DFT (r2SCAN) predicts that PrPt5 in P6/mmm has an electrons per atom (filled shells, Pr 5d) of 2.0, a band centre from the Fermi level (filled shells, Pr 5d) of -3.32 eV, an electrons per atom (filled shells, Pt 5d) of 8.9 and a band centre from the Fermi level (filled shells, Pt 5d) of -3.38 eV.

hybrid DFT (HSE06) predicts that CoPtO4 in P21/c has a theoretical band gap of 0.00 eV.

r2SCAN+U gives NiCrO4 in Cmcm (remark: without LO-TO splitting) a top optical phonon of 992 cm-1. When it is measured, the highest zone-centre phonon is 925 cm⁻¹ (powder, infrared absorption).

DFT-PBEsol predicts that YVB4 in Pbam has a plasma energy (a) of 1.4 eV, a plasma energy (b) of 1.6 eV and a plasma energy (c) of 2.2 eV.

PET-OMAD-S (machine-learned potential) predicts that Mg7S2Se3Te2 in R3m has a bulk modulus of 43 GPa.

r2SCAN + spin-orbit coupling gives electron transport in BaSrHf2O6 in I-42m a highest power factor over relaxation time (300 K) of 7.4 ×10¹⁰ W/(m K² s), a highest power factor over relaxation time (600 K) of 29 ×10¹⁰ W/(m K² s) and a highest power factor over relaxation time (900 K) of 58 ×10¹⁰ W/(m K² s).

DFT-PBEsol gives Sc2RhZn in P4/mmm a volume of 17.1 Å³/atom.

r2SCAN+rVV10 predicts that AgV4S8 in Pm has a bulk modulus of 55 GPa.

DFT (r2SCAN) predicts that Y5PtSe4 in I4/mmm has a volume of 24.2 Å³/atom.

r2SCAN+U predicts that Li5WO5 in C2/m has a mean electron mass of 1.20 m_e.

DFT (r2SCAN) gives Na4MgGe2Se6 in C2 (remark: signs depend on the cell's orientation) a second-harmonic coefficient (d22) of 11.8 pm/V, a second-harmonic coefficient (d23) of -2.59 pm/V, a second-harmonic coefficient (d16) of -1.66 pm/V and a second-harmonic coefficient (d14) of 0.86 pm/V.

r2SCAN+U gives RbK3Mn2F12 in P-4m2 a volume of 15.4 Å³/atom.